For tellurium, the first electron affinity is 1.97 eV.

The measured first electron affinity of iodine is 3.06 eV.

The first electron affinity of xenon is not positive, as its atom forms no stable anion.

The first electron affinity of cesium is 0.47 eV.